Computed values

Formula & Symmetry & System & Method & Result & experiment \\
\hline
tetragonal SnMnNi$_{2}$ & P4/mmm & - & DFT (r2SCAN) & shear elastic modulus 50 GPa; modulus of elasticity 134 GPa & - \\
Ti3Te & I-4 & - & DFT (r2SCAN) & density ρ 6.13 g cm⁻³; E$_{compound}$ − E$_{competing}$ phases 11 meV per atom; atomisation energy per atom 4.50 eV/atom; DOS at the Fermi level 0.70 per eV per atom & - \\
tetragonal ZnCa$_{2}$N$_{2}$ & I4/mmm & - & DFT (r2SCAN) & formation energy -0.89 eV/atom & formation enthalpy = -379 kJ/mol (298 K, calorimetry) \\
6H-SiC & P63mc & +1.6% uniaxial strain along [0001] & GFN1-xTB (tight binding) & elastic strain energy 3.731 meV per atom; stress along the uniaxial loading direction (positive for tension) 6.593 GPa & - \\